Crystal	Space group	Case	Theory	Remark	Result	expt.
LuBi3O6	R3	-	HSE06	-	computed band gap 3.29 eV	-
MnFeF5	Cc	-	r2SCAN+U	-	computed band gap 1.44 eV	-
Janus SnSSe	P3m1	under biaxial strain of +2% in the (0001) plane	GW (G0W0@PBE)	-	computed Eg (direct) 1.240 eV	-
beta-Sn3N4(0001) surface	-	8.7 Å thick	r2SCAN	-	surface ionization energy 5.91 eV	Sn3N4 (Fd-3m): surface ionisation energy 5.9 eV (film)
CsK2BiF6	Pmmm	-	HSE06	-	optical permittivity ε_opt 2.25; minimum optical vibrational frequency 37 cm⁻¹; highest phonon frequency 373 cm⁻¹	-
Zr2PTe2	P-3m1	-	r2SCAN+rVV10	-	D_calc 6.09 g cm⁻³; energy above the lowest-energy combination of other phases 5 meV/atom; cohesive energy 5.39 eV/atom; D(EF) 0.33 per eV per atom	-
ordered In0.5Ga0.5N	R3m	uniaxial strain ε = +1.2% along [0001]	revTPSS	doubtful: the gap is so narrow that the bands may be crossed or inverted	computed Eg (direct) 0.018 eV	In0.5Ga0.5N (alloy, wurtzite, P63mc): band gap 1.75 eV (film, 295 K, optical absorption)
Li2SeCl6	P1	-	r2SCAN+rVV10	-	V/N 22.4 Å³ per atom	-